Simulation summary

HSE06 run on SnS (P21/m) finished: computed minimum vertical gap between the valence and conduction bands = 1.16 eV; vs observed: SnS (orthorhombic puckered-layer (Pmcn), Pnma): smallest direct gap = 1.28 eV (300 K, polarized reflection/transmission)
HSE06 run on Ba3SbI3 (Pm-3m, #221) finished: computed minimum vertical gap between the valence and conduction bands = 1.39 eV
HSE06 run on AlLiBr4 (I-4, #82) finished: computed minimum vertical gap between the valence and conduction bands = 5.97 eV
r2SCAN+rVV10 run on Li4OBr2 (P-6, #174) finished: computed minimum vertical gap between the valence and conduction bands = 4.14 eV
HSE06 run on Mn2CaF6 (C2/c, #15) finished: computed minimum vertical gap between the valence and conduction bands = 5.81 eV
PBEsol run on UCs4O5 (I4/m, #87) finished: computed minimum vertical gap between the valence and conduction bands = 2.16 eV
HSE06 run on KTeSe (I-42d, #122) finished: computed minimum vertical gap between the valence and conduction bands = 1.59 eV
HSE06 run on PdBrCl (P21/c, #14) finished: computed minimum vertical gap between the valence and conduction bands = 2.40 eV
HSE06 run on GaAgSeS (Pmm2, #25) finished: computed minimum vertical gap between the valence and conduction bands = 1.09 eV, ρ_calc = 5.14 g/cm^3, formation energy ΔEcp relative to the most competing phases = 40 meV atom⁻¹; vs observed: GaAgSeS (alloy, I-42d): band gap = 2.33 eV (nanostructure, UV-vis absorption edge extrapolation)
HSE06 run on GeB4O7 (P21212, #18) finished: computed minimum vertical gap between the valence and conduction bands = 5.44 eV
HSE06 run on BeCsF3 (Pm-3m, #221) finished: computed minimum vertical gap between the valence and conduction bands = 7.48 eV
PBE run on VLiCs2O4 (F-43m, #216) finished: computed minimum vertical gap between the valence and conduction bands = 3.76 eV
HSE06 run on Ruddlesden–Popper Ta2SrK2O7 finished: computed minimum vertical gap between the valence and conduction bands = 4.10 eV
HSE06 run on ZrNiSe2 (P3m1, #156) finished: computed minimum vertical gap between the valence and conduction bands = 0.94 eV
r2SCAN run on LaBiHI2 (R-3m) finished: computed minimum vertical gap between the valence and conduction bands = 0.83 eV
r2SCAN+U run on TiCoAs2O6 (P21/c, #14) finished: computed minimum vertical gap between the valence and conduction bands = 1.72 eV
r2SCAN run on CuVI3 (P63/m) finished: computed minimum vertical gap between the valence and conduction bands = 2.12 eV
HSE06 run on GeIBr (Pmmn) finished: computed minimum vertical gap between the valence and conduction bands = 2.11 eV
r2SCAN+U run on Fr2CoO3 (C2/m) finished: computed minimum vertical gap between the valence and conduction bands = 1.77 eV
HSE06 run on Bi4Pt3Th3 (I-43d, #220) finished: computed minimum vertical gap between the valence and conduction bands = 1.14 eV
HSE06 run on WSnCu6S8 (F-43m, #216) finished: computed minimum vertical gap between the valence and conduction bands = 1.60 eV
HSE06 run on As2O3 (Pc, #7) finished: computed minimum vertical gap between the valence and conduction bands = 5.03 eV; vs observed: As2O3 (monoclinic, P21/c): band gap = 4.0 eV
HSE06 run on YAuO6Se (C2/m, #12) finished: computed minimum vertical gap between the valence and conduction bands = 3.49 eV
r2SCAN run on EuSiO4H2 (C2, #5) finished: computed minimum vertical gap between the valence and conduction bands = 0.72 eV